Task: estimate the PBEsol+DMFT result for the (001) surface of Ta2V2C3 (space group C2/m) (5.0 Å film).
Answer: electronic specific heat coefficient 13.797 mJ/(mol K²)

Q: What does PBEsol+DMFT give for hexagonal Ba2PtNiSb2 (space group P-6m2, no. 187)?
A: The electronic specific heat coefficient is 39.276 mJ/(mol K²).

Experimentally, YVO4 (I41/amd) has a linear thermal expansion coefficient of 7.3 10⁻⁶/K and a heat capacity of 104 J/(mol K) (single crystal, 300 K).
Q: What does DFT-PBEsol give for tetragonal YVO4 (yttrium orthovanadate) (space group P4/nbm, no. 125)?
A: The lowest zone-centre optic mode frequency (negative when imaginary) is 131.2 cm^-1, the mean linear expansion coefficient α at 300 K is 7.250 10⁻⁶/K, the average Grüneisen parameter at 300 K is 1.209, the constant-pressure heat capacity at 300 K is 112.68 J/(mol K) and the standard entropy at 298.15 K is 108.96 J/(mol K).

Q: What does DFT (r2SCAN) give for hexagonal Ti4AlC3 (space group P6_3/mmc, no. 194)?
A: The ΔE_hull is 0.0 meV/atom, the E_coh per atom is 6.56 eV atom⁻¹, the density of states at the Fermi energy is 0.23 per eV per atom, the γ_band is 4.40 mJ/(mol K²) and the ρ is 4.38 g/cm³.

Task: estimate the PBEsol+DMFT result for RhGa (space group P213).
Answer: electronic specific heat coefficient 0.804 mJ/(mol K²)

Task: estimate the DFT (r2SCAN) result for tetragonal Sc2MnPd9 (space group P4/mmm, no. 123).
Answer: ΔE_hull 8 meV/atom, E_coh per atom 4.71 eV atom⁻¹, density of states at the Fermi energy 0.77 per eV per atom, γ_band 21.7 mJ/(mol K²) and ρ 9.89 g/cm³

Task: estimate the DFT (r2SCAN) result for orthorhombic Pr4O4(PO4)Cl (space group Pmn2_1, no. 31).
Answer: constant-volume heat capacity at 50 K 64 J/(mol K), constant-volume heat capacity at 100 K 136 J/(mol K), constant-volume heat capacity at 200 K 224 J/(mol K), constant-volume heat capacity at 298 K 270 J/(mol K), constant-volume heat capacity at 600 K 322 J/(mol K) and constant-volume heat capacity at 1000 K 339 J/(mol K)

As measured, unstrained PdCoO2 (R-3m) has a Sommerfeld coefficient of 1.28 mJ/(mol K²).
Task: estimate the PBEsol+DMFT result for PdCoO2 delafossite (under +3.6% shear between [1-100] and [0001]).
Answer: electronic specific heat coefficient 1.456 mJ/(mol K²)

Q: What does DFT (r2SCAN) give for orthorhombic HoRhGe2 (space group Immm, no. 71)?
A: The ΔE_hull is 0.0 meV/atom, the density of states at the Fermi energy is 0.24 per eV per atom, the γ_band is 2.28 mJ/(mol K²) and the ρ is 9.23 g/cm³.

Task: estimate the DFT (r2SCAN) result for orthorhombic Sc5Sb4Se (space group Immm, no. 71).
Answer: ΔE_hull 10 meV/atom, E_coh per atom 4.54 eV atom⁻¹, density of states at the Fermi energy 0.26 per eV per atom, γ_band 6.2 mJ/(mol K²), ρ 5.37 g/cm³ and energy of formation including the spin-orbit interaction -1.260 eV atom⁻¹

Task: estimate the DFT (r2SCAN) result for MnPdAuAl (space group F-43m).
Answer: ΔE_hull 87 meV/atom, E_coh per atom 4.13 eV atom⁻¹, density of states at the Fermi energy 0.36 per eV per atom, γ_band 3.40 mJ/(mol K²), ρ 10.45 g/cm³ and energy of formation including the spin-orbit interaction -0.561 eV atom⁻¹

Q: What does DFT (r2SCAN) give for monoclinic Y2AuGe2 (space group C2/m, no. 12)?
A: The ΔE_hull is 51 meV/atom, the E_coh per atom is 4.78 eV atom⁻¹, the density of states at the Fermi energy is 0.48 per eV per atom, the γ_band is 5.65 mJ/(mol K²), the ρ is 8.06 g/cm³ and the energy of formation including the spin-orbit interaction is -0.904 eV atom⁻¹.

Q: What does DFT (r2SCAN) give for Ta5Mo4Pd (space group P4/mmm)?
A: The ΔE_hull is 35 meV/atom, the E_coh per atom is 6.84 eV atom⁻¹, the density of states at the Fermi energy is 0.64 per eV per atom, the γ_band is 15.1 mJ/(mol K²), the ρ is 13.9 g/cm³ and the energy of formation including the spin-orbit interaction is -0.205 eV atom⁻¹.

Q: What does DFT (r2SCAN) give for monoclinic MgZr4O9 (space group C2/m, no. 12)?
A: The constant-volume heat capacity at 50 K is 24 J/(mol K), the constant-volume heat capacity at 100 K is 88 J/(mol K), the constant-volume heat capacity at 200 K is 200 J/(mol K), the constant-volume heat capacity at 298 K is 260 J/(mol K), the constant-volume heat capacity at 600 K is 322 J/(mol K) and the constant-volume heat capacity at 1000 K is 339 J/(mol K).

Task: estimate the DFT (r2SCAN) result for monoclinic Mg4Au2In5 (space group P2/m, no. 10).
Answer: ΔE_hull 17 meV/atom, E_coh per atom 2.62 eV atom⁻¹, density of states at the Fermi energy 0.31 per eV per atom, γ_band 8.0 mJ/(mol K²), ρ 7.40 g/cm³ and energy of formation including the spin-orbit interaction -0.297 eV atom⁻¹

Task: estimate the DFT (r2SCAN) result for triclinic BaCuRuO5 (space group P-1, no. 2).
Answer: ΔE_hull 98 meV/atom, E_coh per atom 4.78 eV atom⁻¹, density of states at the Fermi energy 0.12 per eV per atom, γ_band 2.16 mJ/(mol K²) and ρ 6.12 g/cm³

Q: What does DFT (r2SCAN) give for hexagonal IrCuGa (space group P-6m2, no. 187)?
A: The ΔE_hull is 108 meV/atom, the E_coh per atom is 4.81 eV atom⁻¹, the density of states at the Fermi energy is 0.31 per eV per atom, the γ_band is 2.19 mJ/(mol K²), the ρ is 13.61 g/cm³ and the energy of formation including the spin-orbit interaction is -0.183 eV atom⁻¹.

Task: estimate the PBEsol+DMFT result for orthorhombic Ni5Ge (space group Cmmm, no. 65).
Answer: electronic specific heat coefficient 31.704 mJ/(mol K²)

Q: What does DFT (r2SCAN) give for cubic MnCo4In (space group F-43m, no. 216)?
A: The ΔE_hull is 77 meV/atom, the E_coh per atom is 4.09 eV atom⁻¹, the density of states at the Fermi energy is 0.88 per eV per atom, the γ_band is 12.42 mJ/(mol K²) and the ρ is 8.64 g/cm³.

Task: estimate the DFT (r2SCAN) result for Hf6FeGa2 (space group P-62m).
Answer: ΔE_hull 33 meV/atom, E_coh per atom 5.71 eV atom⁻¹, density of states at the Fermi energy 1.00 per eV per atom, γ_band 21.33 mJ/(mol K²), ρ 12.19 g/cm³ and energy of formation including the spin-orbit interaction -0.326 eV atom⁻¹

Q: What does DFT (r2SCAN) give for orthorhombic BaSrGe (space group Pnma, no. 62)?
A: The phonon entropy at 50 K is 29.4 J/(mol K), the phonon entropy at 100 K is 67.5 J/(mol K), the phonon entropy at 200 K is 115.2 J/(mol K), the phonon entropy at 298 K is 144.3 J/(mol K), the phonon entropy at 600 K is 196.2 J/(mol K) and the phonon entropy at 1000 K is 234.3 J/(mol K).

Q: What does DFT (r2SCAN) give for tetragonal Y2RhPt (space group P4/mmm, no. 123)?
A: The ΔE_hull is 37 meV/atom, the E_coh per atom is 5.92 eV atom⁻¹, the density of states at the Fermi energy is 0.53 per eV per atom, the γ_band is 5.00 mJ/(mol K²), the ρ is 9.62 g/cm³ and the energy of formation including the spin-orbit interaction is -1.055 eV atom⁻¹.

Q: What does DFT (r2SCAN) give for Sr3TiRuO7 (space group I4mm)?
A: The ΔE_hull is 6 meV/atom, the E_coh per atom is 5.83 eV atom⁻¹, the density of states at the Fermi energy is 0.11 per eV per atom, the γ_band is 3.1 mJ/(mol K²) and the ρ is 5.58 g/cm³.

Q: What does DFT (r2SCAN) give for Au4GaAl (space group P21/c)?
A: The ΔE_hull is 65 meV/atom, the E_coh per atom is 3.53 eV atom⁻¹, the density of states at the Fermi energy is 0.29 per eV per atom, the γ_band is 4.08 mJ/(mol K²), the ρ is 13.94 g/cm³ and the energy of formation including the spin-orbit interaction is -0.187 eV atom⁻¹.